Compound, Space group, System, Theory, Remark, Result, measured
NdSb2 (neodymium diantimonide), Cmce, -, r2SCAN+rVV10, "metallic, and in good metals electrons carry most of the heat", "κ_e at 300 K (Wiedemann–Franz, r2SCAN) 19 W m-1 K-1; K/G 1.89; v_l 3.83 km/s; transverse sound velocity 2.13 km/s; average elastic wave velocity v_m 2.37 km/s; Debye temperature T_D 229 K; minimum lattice thermal conductivity 0.47 W m-1 K-1", -
TiNiRuZn, Pmmm, -, r2SCAN meta-GGA, "metallic, and in good metals electrons carry most of the heat", electronic thermal conductivity from the Wiedemann–Franz law at 300 K 54 W m-1 K-1; K/G 2.33; v_l 5.98 km/s; transverse sound velocity 3.12 km/s; average elastic wave velocity v_m 3.49 km/s; Debye temperature T_D 442 K; minimum lattice thermal conductivity 1.2 W m-1 K-1, -
ScRuRhIn, Pmmm, -, r2SCAN meta-GGA, "metallic, and in good metals electrons carry most of the heat", electronic thermal conductivity from the Wiedemann–Franz law at 300 K 86 W m-1 K-1; K/G 2.24; v_l 5.37 km/s; transverse sound velocity 2.84 km/s; average elastic wave velocity v_m 3.17 km/s; Debye temperature T_D 373 K; minimum lattice thermal conductivity 0.96 W m-1 K-1, -
PdAuSn4, P4/mmm, -, r2SCAN meta-GGA, "metallic, and in good metals electrons carry most of the heat", electronic thermal conductivity from the Wiedemann–Franz law at 300 K 44 W m-1 K-1; K/G 7.12; v_l 3.25 km/s; transverse sound velocity 1.12 km/s; average elastic wave velocity v_m 1.27 km/s; Debye temperature T_D 131 K; minimum lattice thermal conductivity 0.37 W m-1 K-1, -
ordered Zr0.5Ti1.5Ge, I4mm, -, r2SCAN meta-GGA, "metallic, and in good metals electrons carry most of the heat", electronic thermal conductivity at 300 K from the Wiedemann–Franz law (PBEsol) 18 W m-1 K-1; K/G 1.83; v_l 6.09 km/s; transverse sound velocity 3.42 km/s; average elastic wave velocity v_m 3.81 km/s; Debye temperature T_D 438 K; minimum lattice thermal conductivity 1.1 W m-1 K-1, -
Sc4BSe3, Cmmm, -, r2SCAN meta-GGA, "metallic, and in good metals electrons carry most of the heat", electronic thermal conductivity from the Wiedemann–Franz law at 300 K 28 W m-1 K-1; K/G 1.45; v_l 6.14 km/s; transverse sound velocity 3.68 km/s; average elastic wave velocity v_m 4.07 km/s; Debye temperature T_D 453 K; minimum lattice thermal conductivity 1.0 W m-1 K-1, -
Zr6CuBi2, P-62m, -, r2SCAN meta-GGA, "metallic, and in good metals electrons carry most of the heat", electronic thermal conductivity from the Wiedemann–Franz law at 300 K 12 W m-1 K-1; K/G 1.82; v_l 4.74 km/s; transverse sound velocity 2.67 km/s; average elastic wave velocity v_m 2.97 km/s; Debye temperature T_D 314 K; minimum lattice thermal conductivity 0.71 W m-1 K-1, -
Ti4CSb2P, P-3m1, -, r2SCAN meta-GGA, "metallic, and in good metals electrons carry most of the heat", electronic thermal conductivity at 300 K from the Wiedemann–Franz law (PBEsol) 14 W m-1 K-1; K/G 4.04; v_l 5.45 km/s; transverse sound velocity 2.35 km/s; average elastic wave velocity v_m 2.66 km/s; Debye temperature T_D 311 K; minimum lattice thermal conductivity 0.88 W m-1 K-1, -
YCuSi2, Cmcm, -, r2SCAN meta-GGA, "metallic, and in good metals electrons carry most of the heat", electronic thermal conductivity from the Wiedemann–Franz law at 300 K 37 W m-1 K-1; K/G 1.63; v_l 6.33 km/s; transverse sound velocity 3.68 km/s; average elastic wave velocity v_m 4.08 km/s; Debye temperature T_D 474 K; minimum lattice thermal conductivity 1.2 W m-1 K-1, -
rock-salt tantalum carbide, -, 300 K, r2SCAN meta-GGA, "metallic, and in good metals electrons carry most of the heat; the lattice part leaves out scattering by electrons, so may be too high", electronic thermal conductivity from the Wiedemann–Franz law at 300 K 38 W m-1 K-1; phonon thermal conductivity 150 W m-1 K-1; κ_L (isotopically pure) 150 W m-1 K-1; lattice thermal conductivity of a polycrystal with 100 nm grains 46 W m-1 K-1; lattice thermal diffusivity 54 mm²/s; isochoric volumetric heat capacity 2.77 MJ/(m³ K); heat-capacity-weighted anharmonic linewidth-to-frequency ratio in percent 0.31, thermal conductivity 22 W/(m K) (fcc)
NiAs-type platinum monobismuthide, -, -, r2SCAN meta-GGA, "metallic, and in good metals electrons carry most of the heat", electronic thermal conductivity from the Wiedemann–Franz law at 300 K 63 W m-1 K-1; K/G 3.73; v_l 3.33 km/s; transverse sound velocity 1.48 km/s; average elastic wave velocity v_m 1.67 km/s; Debye temperature T_D 175 K; minimum lattice thermal conductivity 0.43 W m-1 K-1, "Debye temperature 157.6 K (single crystal, calorimetric, T^3 term of the low-temperature heat capacity in 0.1 T)"
ScGe (scandium monogermanide), Cmcm, 300 K, r2SCAN meta-GGA, "metallic, and in good metals electrons carry most of the heat; the lattice part leaves out scattering by electrons, so may be too high", electronic thermal conductivity from the Wiedemann–Franz law at 300 K 34 W m-1 K-1; phonon thermal conductivity 17 W m-1 K-1; κ_L (isotopically pure) 18 W m-1 K-1; lattice thermal conductivity of a polycrystal with 100 nm grains 11 W m-1 K-1; lattice thermal diffusivity 8.4 mm²/s; isochoric volumetric heat capacity 2.02 MJ/(m³ K); heat-capacity-weighted anharmonic linewidth-to-frequency ratio in percent 0.51, -